Computed values

DFT-HSE06 predicts that orthorhombic Tl2H2I3Br (Fmm2, #42) (-0.5% biaxial strain in the (001) plane) has a softest optical mode frequency at q = 0 (negative if unstable) of 14.83 cm⁻¹.
In experiments on BaRuO3 (9-layer polytype, R-3m), the highest zone-centre phonon is 625 cm⁻¹ (single crystal, 300 K, Raman scattering). DFT-r2SCAN gives 6H-barium ruthenate (remark: without LO-TO splitting) a highest-frequency Γ mode without LO–TO splitting of 635 cm⁻¹.
DFT-r2SCAN gives tetragonal SnGeMoO6 (P4_2nm, #102) an E_form of -1.85 eV/atom.
r2SCAN+rVV10 predicts that Cmcm ZrSi2(001) on P63/mmc C(0001) has an ideal work of separation of 0.37 J m-2, a shortest interfacial contact distance of 3.45 Å and an interfacial contact potential of 0.14 eV.
DFT-r2SCAN predicts that the monoclinic TaMo5(100) surface (C2/m, #12) (top layer 2 Mo, then TaMo) has an isotropic surface stress f (tensile positive) of 2.9 N/m.
DFT-r2SCAN predicts that orthorhombic BaRhSi2 (Cmcm, #63) has a reflectivity (450 nm) of 37 %, a reflectivity (550 nm) of 36 %, a reflectivity (633 nm) of 43 % and a reflectivity (650 nm) of 45 %.
DFT-r2SCAN predicts that CaFe2O4-type BaDy2O4 has an ε_inf of 4.05, an ionic contribution to the dielectric constant of 14.2, an index of refraction (n) of 2.01, a birefringence of 0.032, a sub-bandgap reflectance of 0.113 and an electronic dipole polarizability of 13.1 Å³ per formula unit.
DFT-r2SCAN predicts that trigonal BaCeAu2Sn2 (P-3m1, #164) has a net spin moment of 0.00 μ_B/atom.